{"compound": "TiPtSi2", "space_group": "Pmn2_1, no. 31", "system": "(100) surface plane, d_slab = 4.0 Å", "method": "PBE", "D(E) averaged from about 0.2 eV below to about 0.2 eV above EF [states/eV per atom]": 0.631}
{"compound": "kotulskite (PdTe)", "space_group": "P6_3/mmc, no. 194", "method": "WC", "D(E) averaged from about 0.2 eV below to about 0.2 eV above EF [states/eV per atom]": 0.500, "average Fermi velocity [10⁵ m/s]": 5.888}
{"compound": "ScCdGe", "space_group": "P6_3mc, no. 186", "method": "PBEsol", "D(E) averaged from about 0.2 eV below to about 0.2 eV above EF [states/eV per atom]": 0.451, "shear modulus (VRH average) [GPa]": 30.14, "Young's modulus (Voigt–Reuss–Hill average) [GPa]": 80.53, "single-crystal elastic constant C11 [GPa]": 117.1, "single-crystal elastic constant C12 [GPa]": 84.20, "single-crystal elastic constant C13 [GPa]": 55.98}
{"compound": "BaZn", "space_group": "Pm-3m", "method": "PBEsol", "D(E) averaged from about 0.2 eV below to about 0.2 eV above EF [states/eV per atom]": 0.727, "average Fermi velocity [10⁵ m/s]": 6.349, "Drude ħω_p (rms average over x, y and z) [eV]": 5.075, "(ρλ)_avg over directions [10⁻¹⁶ Ω m²]": 12.94}
{"compound": "LaB6", "space_group": "Pm-3m", "system": "at 10 GPa", "method": "PBEsol", "D(E) averaged from about 0.2 eV below to about 0.2 eV above EF [states/eV per atom]": 0.120}
{"compound": "VNbCO", "space_group": "P3m1", "method": "r2SCAN", "D(E) averaged from about 0.2 eV below to about 0.2 eV above EF [states/eV per atom]": 0.310, "average Fermi velocity [10⁵ m/s]": 3.439, "Drude ħω_p (rms average over x, y and z) [eV]": 3.256, "intraband plasma frequency ωp (E ∥ ab) [eV]": 3.637, "c-axis unscreened plasma energy [eV]": 2.312, "(ρλ)_avg over directions [10⁻¹⁶ Ω m²]": 18.05}
{"compound": "Au3AgIn", "space_group": "P3m1, no. 156", "system": "(11-20) surface plane, d_slab = 6.9 Å", "method": "PBE", "D(E) averaged from about 0.2 eV below to about 0.2 eV above EF [states/eV per atom]": 0.404}
{"compound": "V3S2", "space_group": "R32, no. 155", "method": "PBEsol", "D(E) averaged from about 0.2 eV below to about 0.2 eV above EF [states/eV per atom]": 1.156, "shear modulus (VRH average) [GPa]": 43.17, "Young's modulus (Voigt–Reuss–Hill average) [GPa]": 119.2, "single-crystal elastic constant C11 [GPa]": 193.4, "single-crystal elastic constant C12 [GPa]": 135.3, "single-crystal elastic constant C13 [GPa]": 146.1}
{"compound": "HfTe2", "space_group": "P-3m1, no. 164", "method": "PBE+D3(BJ)", "D(E) averaged from about 0.2 eV below to about 0.2 eV above EF [states/eV per atom]": 0.297, "average Fermi velocity [10⁵ m/s]": 5.127, "intraband plasma frequency ωp (E ∥ ab) [eV]": 3.200, "(ρλ)_avg over directions [10⁻¹⁶ Ω m²]": 34.42, "basal-plane ρλ [10⁻¹⁶ Ω m²]": 26.51, "ρ0 × λ (∥ c) [10⁻¹⁶ Ω m²]": 85.20}
{"compound": "LiMg2P2", "space_group": "I4/mmm, no. 139", "method": "PBE", "D(E) averaged from about 0.2 eV below to about 0.2 eV above EF [states/eV per atom]": 0.377}
{"compound": "InVNAs", "space_group": "P3m1, no. 156", "method": "LDA", "remark": "doubtful", "D(E) averaged from about 0.2 eV below to about 0.2 eV above EF [states/eV per atom]": 0.844, "average Fermi velocity [10⁵ m/s]": 3.428}
{"compound": "hcp La", "space_group": "P63/mmc", "system": "at 2 GPa", "method": "WC", "D(E) averaged from about 0.2 eV below to about 0.2 eV above EF [states/eV per atom]": 1.621}
{"compound": "bcc Nb", "system": "uniaxial strain ∥ [110]: -1%", "method": "LDA", "D(E) averaged from about 0.2 eV below to about 0.2 eV above EF [states/eV per atom]": 1.536, "average Fermi velocity [10⁵ m/s]": 5.543}
{"compound": "AgSn3", "space_group": "P-3m1", "method": "AM05", "D(E) averaged from about 0.2 eV below to about 0.2 eV above EF [states/eV per atom]": 0.472, "average Fermi velocity [10⁵ m/s]": 9.690}
{"compound": "Ru2Pt", "space_group": "P-3m1, no. 164", "method": "PBE", "D(E) averaged from about 0.2 eV below to about 0.2 eV above EF [states/eV per atom]": 1.093, "average Fermi velocity [10⁵ m/s]": 4.966}
{"compound": "NaIn2", "space_group": "P6_3/mmc, no. 194", "method": "LDA", "D(E) averaged from about 0.2 eV below to about 0.2 eV above EF [states/eV per atom]": 0.306}
{"compound": "NiAs-type IrSn", "space_group": "P6_3/mmc, no. 194", "method": "PBEsol", "D(E) averaged from about 0.2 eV below to about 0.2 eV above EF [states/eV per atom]": 0.383, "average Fermi velocity [10⁵ m/s]": 8.043, "Drude ħω_p (rms average over x, y and z) [eV]": 6.282, "intraband plasma frequency ωp (E ∥ ab) [eV]": 6.798, "c-axis unscreened plasma energy [eV]": 5.093, "(ρλ)_avg over directions [10⁻¹⁶ Ω m²]": 11.19}
{"compound": "Co2HfSi2", "space_group": "I4/mmm, no. 139", "method": "rev-vdW-DF2", "D(E) averaged from about 0.2 eV below to about 0.2 eV above EF [states/eV per atom]": 0.497}
{"compound": "NbTaMo", "space_group": "I4mm, no. 107", "system": "lattice fixed to that of NbWMo", "method": "PBEsol", "D(E) averaged from about 0.2 eV below to about 0.2 eV above EF [states/eV per atom]": 0.823, "average Fermi velocity [10⁵ m/s]": 5.645, "Drude ħω_p (rms average over x, y and z) [eV]": 7.715, "intraband plasma frequency ωp (E ∥ ab) [eV]": 8.137, "c-axis unscreened plasma energy [eV]": 6.794, "(ρλ)_avg over directions [10⁻¹⁶ Ω m²]": 5.938}
{"compound": "Li2PdIn", "space_group": "F-43m, no. 216", "method": "r2SCAN", "D(E) averaged from about 0.2 eV below to about 0.2 eV above EF [states/eV per atom]": 0.354, "average Fermi velocity [10⁵ m/s]": 9.307}
{"compound": "fcc Ag", "system": "+1.5% (001) biaxial strain, out-of-plane dimension fixed", "method": "PBEsol+SOC", "remark": "doubtful", "D(E) averaged from about 0.2 eV below to about 0.2 eV above EF [states/eV per atom]": 0.275}
{"compound": "ThCr2Si2-type ScCo2Si2", "method": "PBEsol", "D(E) averaged from about 0.2 eV below to about 0.2 eV above EF [states/eV per atom]": 0.511, "shear modulus (VRH average) [GPa]": 97.36, "Young's modulus (Voigt–Reuss–Hill average) [GPa]": 245.6, "single-crystal elastic constant C11 [GPa]": 272.4, "single-crystal elastic constant C12 [GPa]": 125.5, "single-crystal elastic constant C13 [GPa]": 111.2}
{"compound": "VWN2", "space_group": "Imm2, no. 44", "method": "PBEsol", "D(E) averaged from about 0.2 eV below to about 0.2 eV above EF [states/eV per atom]": 0.490, "average Fermi velocity [10⁵ m/s]": 4.090, "shear modulus (VRH average) [GPa]": 250.7, "Young's modulus (Voigt–Reuss–Hill average) [GPa]": 618.2, "Drude ħω_p (rms average over x, y and z) [eV]": 5.221, "(ρλ)_avg over directions [10⁻¹⁶ Ω m²]": 8.150}
{"compound": "Ti", "space_group": "Fm-3m", "system": "at 12 GPa", "method": "r2SCAN", "D(E) averaged from about 0.2 eV below to about 0.2 eV above EF [states/eV per atom]": 1.414, "average Fermi velocity [10⁵ m/s]": 3.957, "Drude ħω_p (rms average over x, y and z) [eV]": 6.338, "(ρλ)_avg over directions [10⁻¹⁶ Ω m²]": 5.274, "observed": "Ti (P63/mmc) at ambient pressure: plasma energy 2.52 eV (Drude fit by eye to infrared optical constants)"}
{"compound": "alpha-Zr", "space_group": "P6_3/mmc, no. 194", "system": "uniaxial strain ∥ [11-20]: +1.2%", "method": "r2SCAN", "D(E) averaged from about 0.2 eV below to about 0.2 eV above EF [states/eV per atom]": 0.847, "Drude ħω_p (rms average over x, y and z) [eV]": 4.049, "(ρλ)_avg over directions [10⁻¹⁶ Ω m²]": 14.49, "strain energy per atom [meV per atom]": 1.066, "uniaxial stress σ (positive in tension) [GPa]": 1.205}
{"compound": "fluorite-type PtAl2", "space_group": "Fm-3m, no. 225", "method": "r2SCAN", "D(E) averaged from about 0.2 eV below to about 0.2 eV above EF [states/eV per atom]": 0.375, "average Fermi velocity [10⁵ m/s]": 10.36, "Drude ħω_p (rms average over x, y and z) [eV]": 8.160, "(ρλ)_avg over directions [10⁻¹⁶ Ω m²]": 8.189}
{"compound": "diamond cubic Sn", "system": "biaxial ε∥ = -3%, (001) plane", "method": "PBEsol", "D(E) averaged from about 0.2 eV below to about 0.2 eV above EF [states/eV per atom]": 0.068, "shear modulus (VRH average) [GPa]": 22.14, "Young's modulus (Voigt–Reuss–Hill average) [GPa]": 57.70, "strain energy per atom [meV per atom]": 13.55, "mean in-plane stress (negative in compression) [GPa]": -1.957, "ν_VRH": 0.303, "observed": "unstrained Sn (I41/amd): Young's modulus 55 GPa (298 K); unstrained Sn (tetragonal, I41/amd): shear modulus 18.4 GPa; unstrained Sn (β (white), I41/amd): Poisson's ratio 0.332"}
{"compound": "AlC2", "space_group": "P6/mmm, no. 191", "system": "lattice fixed to that of AlB2", "method": "PW91", "D(E) averaged from about 0.2 eV below to about 0.2 eV above EF [states/eV per atom]": 0.429, "average Fermi velocity [10⁵ m/s]": 8.575}
{"compound": "B2 RhAl", "space_group": "Pm-3m", "method": "r2SCAN", "D(E) averaged from about 0.2 eV below to about 0.2 eV above EF [states/eV per atom]": 0.249, "average Fermi velocity [10⁵ m/s]": 5.460}
{"compound": "NbRuSi", "space_group": "F-43m, no. 216", "method": "LDA+SOC", "D(E) averaged from about 0.2 eV below to about 0.2 eV above EF [states/eV per atom]": 1.192, "average Fermi velocity [10⁵ m/s]": 3.162}
{"compound": "CsCl-type PdIn", "method": "LDA", "D(E) averaged from about 0.2 eV below to about 0.2 eV above EF [states/eV per atom]": 0.365, "average Fermi velocity [10⁵ m/s]": 9.626, "Drude ħω_p (rms average over x, y and z) [eV]": 7.768, "(ρλ)_avg over directions [10⁻¹⁶ Ω m²]": 8.704}
{"compound": "InBiPBr", "system": "two-dimensional crystal, bilayer, 180° twist, Bi on top of Br", "method": "r²SCAN+D3(BJ)", "remark": "doubtful", "D(E) averaged from about 0.2 eV below to about 0.2 eV above EF [states/eV per atom]": 0.199}